Calculated properties

Formula & Space group & System & Theory & Remark & Result & experiment \\
\hline
MoIrZn & P4mm & - & r2SCAN & metallic, and in good metals electrons carry most of the heat & electronic part of the thermal conductivity at 300 K derived from the electrical resistivity via the W–F law 42 W/(m K); B/G 1.72; speed of sound (longitudinal) 5.28 km/s; transverse sound velocity 3.02 km/s; v$_{m}$ 3.36 km/s; Debye temperature (Θ$_{D}$) 411 K; lower limit of lattice thermal conductivity 1.1 W/(m K) & - \\
BaVO$_{2}$(SeO$_{3}$)F & Pbca & - & r2SCAN & - & E$_{hull}$ 0.0 meV/atom; cohesion energy 5.10 eV atom⁻¹; D$_{calc}$ 4.36 g cm⁻³ & - \\
AlCl5 & Cm & - & r2SCAN+rVV10 & - & energy spacing of the two uppermost valence bands 0.96 eV & - \\
BaYCuS$_{3}$ & Cmcm & - & r2SCAN & - & elastic constant C$_{44}$ 12.5 GPa; elastic constant C$_{55}$ 36.0 GPa; elastic constant C$_{66}$ 44.9 GPa & - \\
AlSc$_{2}$Hf & P4/mmm & - & PBEsol & - & ⟨ρλ⟩ (orientational average) 13.24 10⁻¹⁶ Ω m²; in-plane ρλ product 12.04 10⁻¹⁶ Ω m²; (ρλ)_c 16.56 10⁻¹⁶ Ω m²; Poisson's ratio (Voigt–Reuss–Hill average) 0.243; polycrystalline longitudinal sound velocity 5.045 km/s; transverse elastic wave velocity in the polycrystal 2.938 km/s & - \\
Cs2CeI2Br4 & #139 & - & r2SCAN+rVV10 & - & conduction-band density-of-states effective mass 35 mₑ; N$_{c}$ at 300 K 5.2e+21 cm^-3; energy separation to the next conduction band 0.18 eV; effective mass (holes) 1.3 mₑ; density-of-states mass m$_{d}$* for holes 3.1 mₑ; VB effective density of states at 300 K 1.4e+20 cm^-3 & - \\
C$_{6}$H$_{6}$AgLiN$_{4}$ & P2$_{1}$/c & - & r2SCAN+rVV10 & - & cell volume per atom 12.3 A^3/atom & volume = 14.04 Å³/atom (200 K, diffraction) \\
RbBaNpS$_{4}$ & I4mm & - & r2SCAN+rVV10 & - & conduction-band density-of-states effective mass 8.7 mₑ; N$_{c}$ at 300 K 6.4e+20 cm^-3; separation between the lowest conduction band and the next one of the same spin 0.06 eV; effective mass (holes) 4.4 mₑ; density-of-states mass m$_{d}$* for holes 5.5 mₑ; VB effective density of states at 300 K 3.2e+20 cm^-3 & - \\
CsRbAgCuTe$_{2}$ & P$\bar{6}$m2 & m/n superlattice, m = 2, n = 2 & HSE06 & - & D$_{calc}$ 5.098 g cm⁻³; mean nearest-neighbour (NN) spacing 3.092 Å; unit cell dimension a 4.699 Å; lattice constant c 21.97 Å; average distance from Cs to its 12 nearest neighbors 3.935 Å; average distance from Rb to its 12 nearest neighbors 3.788 Å & - \\
HPbOI & C2/m & - & DD-r2SCANH & - & calculated energy band gap 3.57 eV & - \\
Gd$_{2}$SiO$_{5}$ & C2/c & - & r2SCAN & - & cell volume per atom 13.9 A^3/atom & - \\
Rb$_{4}$Cu$_{2}$BiAs & Amm2 & - & r2SCAN + spin-orbit coupling & - & spin splitting of the valence band 56 meV; valence-band spin-splitting constant 0.57 eV Å; conduction-band spin splitting Δ$_{c}$ 0.00 meV; coefficient α of the linear-in-k spin splitting in the conduction band 0.06 eV Å & - \\
Li4Te3S & P1 & - & r2SCAN & doubtful & static dielectric constant ε$_{0}$ 17.1 & - \\
SrBiVO$_{5}$ & P$\bar{1}$ & negative charge carriers (e⁻) & HSE06 + spin-orbit coupling & - & thermopower S with 1e+18 carriers/cm³ at 600 K -739 μV K⁻¹; thermopower S with 1e+19 carriers/cm³ at 600 K -540 μV K⁻¹; thermopower S with 1e+20 carriers/cm³ at 600 K -342 μV K⁻¹; thermopower S with 1e+21 carriers/cm³ at 600 K -147 μV K⁻¹ & - \\
RbLaPuBr6 & P-31c & - & r2SCAN+rVV10 shifted to the HSE06 gap & - & calculated absorption onset relative to the band gap 0.01 eV; photon energy hν at the 10 per micron onset of direct absorption 1.65 eV; absorption coefficient at 589 nm from direct transitions 15 per μm; photovoltaic efficiency limit of a 0.5 μm film from direct optical transitions 28.2 % & - \\
ScHfCu$_{4}$ & P4/mmm & at the lattice parameters of ScHfAu$_{4}$ & AM05 & - & calculated energy band gap 0.00 eV & - \\
ZrNi$_{5}$Sb & P4/mmm & - & r2SCAN & - & density of states at the Fermi energy 0.48 per eV per atom & - \\
MgMnI4 & C2/m & - & r2SCAN+U+rVV10 & - & conduction-band effective mass 1.50 mₑ & - \\
BaFeCoAs$_{2}$ & I$\bar{4}$m2 & - & r2SCAN + spin-orbit coupling & - & orbital moment μ$_{L}$ of Fe with magnetisation parallel to [1 $\bar{1}$ 0] 0.070 μ_B; orbital moment μ$_{L}$ of Co with magnetisation parallel to [1 $\bar{1}$ 0] 0.088 μ_B; m$_{orb}$(Co) for M ∥ c 0.102 μ_B & - \\
Co3NiRh4 & I4/mmm & - & r2SCAN & - & formation energy 0.01 eV atom⁻¹ & - \\
NiCuGaAl & F$\bar{4}$3m & - & r2SCAN & - & cell volume per atom 12.3 A^3/atom & - \\
Ni$_{2}$PdB & Cmcm & - & r2SCAN & - & shear modulus G 61.9 GPa; elastic modulus (E) 170 GPa; lateral contraction ratio ν 0.38; D$_{calc}$ 9.49 g cm⁻³; bulk modulus (K) 224 GPa; universal elastic anisotropy (A$_{U}$) 3.8 & - \\
W4CrFePtCu & P-1 & - & r2SCAN & - & cell volume per atom 14.6 A^3/atom & - \\
HfV$_{6}$Sn$_{6}$ & P6/mmm & - & r2SCAN & - & elastic constant C$_{11}$ 228 GPa; elastic constant C$_{12}$ 55.4 GPa; elastic constant C$_{13}$ 48.6 GPa; elastic constant C$_{33}$ 259 GPa; elastic constant C$_{44}$ 77.7 GPa & - \\
kröhnkite-type Na$_{2}$Mn(SO$_{4}$)$_{2}$·2H$_{2}$O & - & - & r2SCAN+U & - & effective electron mass at 3° to the c direction 0.50 mₑ; electron mass parallel to the b-axis 0.54 mₑ; CB effective mass m$_{e}$* at 3° from the a* direction 0.58 mₑ & - \\
AsHS$_{2}$ & Pna2$_{1}$ & - & r2SCAN+rVV10 shifted to the HSE06 gap & - & photon energy hν at the 1 per micron onset of direct absorption 3.55 eV; calculated absorption onset relative to the band gap 0.13 eV; photon energy hν at the 10 per micron onset of direct absorption 3.60 eV; absorption coefficient at 589 nm from direct transitions 0.00 per μm; photovoltaic efficiency limit of a 0.5 μm film from direct optical transitions 1.0 % & - \\
Ti2GeSi & P21/m & neutral Ge vacancy, Ge-rich & r2SCAN & - & energy of formation with atoms fixed at their unrelaxed positions 2.51 eV & - \\
Mg$_{2}$RuZn & Imm2 & - & r2SCAN & - & density of states at the Fermi energy 0.46 per eV per atom & - \\
P42/mnm RuO2(100) on P42/nmc ZrO2(100) & - & - & r2SCAN+rVV10 & - & shortest distance across the interface 1.82 Å; interface dipole potential 1.09 eV & - \\
Sr2MnTaO6 & I4/mmm & - & r2SCAN+U & - & E$_{hull}$ 7 meV/atom; D$_{calc}$ 6.69 g cm⁻³; formation energy E$_{f}$ calculated with spin–orbit coupling (SOC) -3.085 eV atom⁻¹ & - \\
ScCuIn & P$\bar{6}$2m & - & r2SCAN & - & unscreened Drude plasma energy 3.26 eV; lowest bare plasma energy over all polarisations 1.51 eV; lowest plasmon energy 12.61 eV; −Re(ε)/Im(ε) at a wavelength of 633 nm 0.04; solar energy absorption of an opaque layer 42 %; luminous transmittance of a 10 nm thick film 25 % & - \\
NaGaO$_{2}$ & R$\bar{3}$m & 300 K & r2SCAN & - & cubic-to-harmonic force ratio in percent at classical thermal displacements 16; percentage contribution of four-phonon processes to the scattering of heat-carrying phonons 5; wave-like tunneling share of κ$_{L}$ in percent 2 & - \\